First-principles data

rev-vdW-DF2 gives MoVSn2Se8 (space group P2/m) a lattice constant a of 6.838 Å, a lattice constant b of 3.558 Å, a cell length c of 11.48 Å, a crystal density of 6.046 g/cm³, an avg. NN distance r_NN of 2.560 Å and a lattice parameter β (conventional cell) of 92.75 deg.
r²SCAN gives TiMo (space group Cmme) a lattice constant a of 3.155 Å, a lattice constant b of 4.613 Å, a cell length c of 8.939 Å, a crystal density of 7.342 g/cm³ and an avg. NN distance r_NN of 2.671 Å.
GGA-PBEsol predicts that HfMoCN (space group P3m1) has a lattice constant a of 2.970 Å, a cell length c of 5.734 Å, a crystal density of 11.39 g/cm³ and an avg. NN distance r_NN of 2.199 Å.
GGA-PBEsol predicts that sulfur substituting for phosphorus (S(P)) in Ga2Al2N3P (space group P3m1) (1 in every 4 substituted) has a lattice constant a of 3.282 Å, a cell length c of 11.01 Å, an average of the 4 shortest interatomic distances from the doping site of 2.304 Å and an atomic volume change ΔΩ/Ω_0 of 0.082 %.
GGA-PBE gives TaNbN (space group P4/nmm) a lattice constant a of 3.149 Å and a cell length c of 8.012 Å.
rev-vdW-DF2 predicts that BN (space group Fmm2) (under biaxial strain of -0.5% in the (010) plane) has a lattice constant a of 2.501 Å, a lattice constant b of 6.595 Å, a cell length c of 4.326 Å, a crystal density of 2.310 g/cm³, an avg. NN distance r_NN of 1.443 Å and a shortest N–X distance (X in the first shell) of 1.443 Å. As measured, unstrained BN (hexagonal B12) has a density of 2.25 g/cm³ (X-ray density).
GGA-PBEsol predicts that zinc-blende ZnS (space group F-43m) (at 2.5 GPa) has a lattice constant a of 5.300 Å, a crystal density of 4.348 g/cm³, an avg. NN distance r_NN of 2.295 Å, a shortest S–X distance (X in the first shell) of 2.295 Å, a maximum first-shell S–neighbour separation r_max of 2.295 Å and a volumetric strain of -2.859 %. Experimentally, ZnS (sphalerite 3C, F-43m) at ambient pressure has a = 5.4 Å (cubic cell). Experimentally, ZnS (zincblende, F-43m) at ambient pressure has a density of 4.102 g/cm³ (298 K, given as specific gravity).
GGA-PBEsol predicts that B2 MgAg (space group Pm-3m) (P = 10 GPa) has a lattice constant a of 3.168 Å, a crystal density of 6.900 g/cm³, an avg. NN distance r_NN of 2.744 Å, a shortest Ag–X distance (X in the first shell) of 2.744 Å, a maximum first-shell Ag–neighbour separation r_max of 2.744 Å and a volumetric strain of -10.11 %. Experimentally, MgAg (beta', Pm-3m) at ambient pressure has a density of 6.033 g/cm³ (single crystal, 300 K). Experimentally, MgAg (B2, Pm-3m) at ambient pressure has a = 3.32 Å.
GGA-PBEsol gives CdZnS2 (space group R3m) a lattice constant a of 3.941 Å, a cell length c of 19.56 Å, a crystal density of 4.581 g/cm³ and an avg. NN distance r_NN of 2.371 Å.
GGA-PBEsol gives cuprite Cu2O (P = 15 GPa) a lattice constant a of 4.103 Å, a crystal density of 6.880 g/cm³, an avg. NN distance r_NN of 1.777 Å, a shortest O–X distance (X in the first shell) of 1.777 Å, a maximum first-shell O–neighbour separation r_max of 1.777 Å and a volumetric strain of -8.858 %. As measured, Cu2O (cubic, Pn-3m) at ambient pressure has a = 4.2 Å and a density of 6 g/cm³ (298 K).
r²SCAN gives a 2D sheet of VOCl a lattice constant a of 3.328 Å, a lattice constant b of 3.761 Å, an avg. NN distance r_NN of 2.103 Å, a thickness between the outermost atoms of 5.234 Å, a shortest V–X distance (X in the first shell) of 1.967 Å and a maximum first-shell V–neighbour separation r_max of 2.375 Å.
GGA-PBEsol gives Ti2AlC MAX phase (under biaxial strain of +2% in the (0001) plane) a lattice constant a of 3.098 Å, a cell length c of 13.51 Å, a crystal density of 3.983 g/cm³, an avg. NN distance r_NN of 2.303 Å, a shortest Ti–X distance (X in the first shell) of 2.111 Å and a maximum first-shell Ti–neighbour separation r_max of 2.111 Å. Measurements on unstrained Ti2AlC (P63/mmc) find a = 3.056, c = 13.623 Å and a density of 4 g/cm³ (polycrystal, 298 K).
GGA-PBEsol predicts that ZrCuSi2 (space group P4/nmm) has a lattice constant a of 3.671 Å, a cell length c of 8.958 Å, a crystal density of 5.803 g/cm³ and an avg. NN distance r_NN of 2.526 Å.
GGA-PBE gives Hf2TaNbC4 (space group C2/m) (-1% biaxial strain in the (001) plane) a lattice constant a of 10.60 Å, a lattice constant b of 3.185 Å, a cell length c of 5.605 Å, a crystal density of 12.10 g/cm³, an avg. NN distance r_NN of 2.247 Å and a shortest Ta–X distance (X in the first shell) of 2.230 Å.
r²SCAN predicts that cubic antiperovskite Ba3NAs has a lattice constant a of 5.412 Å.
GGA-PBEsol predicts that antifluorite Mg2Si (-0.8% uniaxial strain parallel to [111]) has a lattice constant a of 6.313 Å, a crystal density of 2.025 g/cm³, an avg. NN distance r_NN of 2.720 Å, a shortest Mg–X distance (X in the first shell) of 2.720 Å, a maximum first-shell Mg–neighbour separation r_max of 2.738 Å and a ⟨ε_⊥⟩ of 0.164 %. In the lab, unstrained Mg2Si (Fm-3m) shows a = 6.353 Å (295 K, powder X-ray diffraction) and a density of 2 g/cm³ (300 K, X-ray).
GGA-PBEsol predicts that β1-NiZn (space group P4/mmm) has a lattice constant a of 2.668 Å, a cell length c of 3.222 Å, a crystal density of 8.981 g/cm³ and an avg. NN distance r_NN of 2.481 Å. When it is measured, a = 3.87 Å (L1_0, face-centred tetragonal cell).
PBE+D3(BJ) predicts that MoNbSe4 (space group P-6m2) (at 4 GPa) has a lattice constant a of 3.299 Å, a cell length c of 12.14 Å, a crystal density of 7.324 g/cm³, an avg. NN distance r_NN of 2.540 Å, a shortest Se–X distance (X in the first shell) of 2.521 Å and a maximum first-shell Se–neighbour separation r_max of 2.559 Å.
r²SCAN gives KO3Cl phase II a lattice constant a of 5.747 Å, a crystal density of 2.558 g/cm³, an avg. NN distance r_NN of 1.769 Å and an average distance d_avg from Cl to the 3 nearest atoms of 1.495 Å. Experimentally, KO3Cl (P21/m) has a density of 2.34 g/cm³ (290 K).
r²SCAN predicts that InBP2 (space group P3m1) (+2% uniaxial strain parallel to [0001]) has a lattice constant a of 3.629 Å, a cell length c of 6.442 Å, a crystal density of 4.240 g/cm³, an avg. NN distance r_NN of 2.147 Å, a shortest B–X distance (X in the first shell) of 1.975 Å and a maximum first-shell B–neighbour separation r_max of 2.189 Å.
GGA-PBEsol predicts that LaCuSi (space group P63/mmc) has a lattice constant a of 4.179 Å, a cell length c of 8.218 Å, a crystal density of 6.160 g/cm³ and an avg. NN distance r_NN of 2.665 Å. As measured, it has a = 4.265, c = 8.154 Å (diffraction).
GGA-PBE gives Ga2PAs (space group P3m1) a lattice constant a of 3.964 Å, a cell length c of 6.535 Å, a crystal density of 4.582 g/cm³, an avg. NN distance r_NN of 2.414 Å and an average distance d_avg from Ga to the 4 nearest atoms of 2.435 Å.
GGA-PBEsol gives Al2PAs (space group R3m) a lattice constant a of 3.939 Å, a cell length c of 19.30 Å, a crystal density of 3.070 g/cm³, an avg. NN distance r_NN of 2.392 Å and an average distance d_avg from Al to the 4 nearest atoms of 2.413 Å.
r²SCAN predicts that Mg2ZnO3 (space group P-3m1) has a lattice constant a of 2.989 Å, a cell length c of 7.302 Å, a crystal density of 4.762 g/cm³ and an avg. NN distance r_NN of 2.101 Å.
GGA-PBE predicts that TiMoCoAl (space group Pmmm) (-3% biaxial strain in the (010) plane) has a lattice constant a of 3.109 Å, a lattice constant b of 4.212 Å, a cell length c of 4.155 Å, a crystal density of 7.011 g/cm³, an avg. NN distance r_NN of 2.595 Å and a shortest Co–X distance (X in the first shell) of 2.595 Å.
GGA-PBEsol predicts that NaCl-type YS has a lattice constant a of 5.458 Å, a crystal density of 4.942 g/cm³, an avg. NN distance r_NN of 2.729 Å and an average distance d_avg from Y to the 6 nearest atoms of 2.729 Å. Measurements on it find a = 5.493 Å (NaCl type, 298 K) and a density of 4.95 g/cm³ (cubic, theoretical density).
GGA-PBEsol predicts that NaInS2 (space group R-3m) has a lattice constant a of 3.800 Å, a cell length c of 19.89 Å, a crystal density of 4.044 g/cm³, an avg. NN distance r_NN of 2.694 Å and an average distance d_avg from In to the 6 nearest atoms of 2.634 Å. In the lab, it shows a = 3.803, c = 19.89 Å (powder, X-ray diffraction).
GGA-PBEsol predicts that body-centered tetragonal In (P = 1.5 GPa) (remark: doubtful: the cell's symmetry or starting geometry may have kept it from a lower structure) has a lattice constant a of 3.325 Å, a cell length c of 4.485 Å, an avg. NN distance r_NN of 3.249 Å, a shortest In–X distance (X in the first shell) of 3.249 Å and a maximum first-shell In–neighbour separation r_max of 3.325 Å. When In (tetragonal, I4/mmm) at ambient pressure is measured, a = 3.25, c = 4.95 Å (298 K).
GGA-PBEsol gives NiAs-type SnCu a lattice constant a of 4.122 Å, a cell length c of 4.972 Å, a crystal density of 8.272 g/cm³, an avg. NN distance r_NN of 2.586 Å, a shortest Sn–X distance (X in the first shell) of 2.685 Å and a maximum first-shell Sn–neighbour separation r_max of 2.685 Å. When SnCu (P63/mmc) is measured, a = 4.198, c = 5.096 Å (NiAs type).
r²SCAN predicts that SrGa2 (space group P6/mmm) has a lattice constant a of 4.317 Å, a cell length c of 4.775 Å, a crystal density of 4.892 g/cm³ and an avg. NN distance r_NN of 2.812 Å. When it is measured, a = 4.348, c = 4.736 Å (Guinier powder XRD).
GGA-PBEsol predicts that tetragonal Pt2Si (under biaxial strain of +1% in the (001) plane) has a lattice constant a of 3.969 Å, a cell length c of 5.871 Å, a crystal density of 15.02 g/cm³, an avg. NN distance r_NN of 2.468 Å, a shortest Si–X distance (X in the first shell) of 2.468 Å and a maximum first-shell Si–neighbour separation r_max of 2.468 Å. In experiments on unstrained Pt2Si (I4/mmm), the density is 16.268 g/cm³ (X-ray). In experiments on unstrained Pt2Si (ZrH2 type, I4/mmm), a = 3.93, c = 5.92 Å.
GGA-PBEsol gives antiperovskite Sr3NSb (space group Pm-3m) (+0.8% biaxial strain in the (111) plane) a lattice constant a of 5.151 Å, a crystal density of 4.843 g/cm³, an avg. NN distance r_NN of 2.786 Å, a shortest N–X distance (X in the first shell) of 2.576 Å, a maximum first-shell N–neighbour separation r_max of 2.576 Å and a lattice strain perpendicular to the (111) planes of -0.374 %. Measurements on unstrained Sr3NSb (Pm-3m) find a = 5.173 Å (Guinier powder XRD).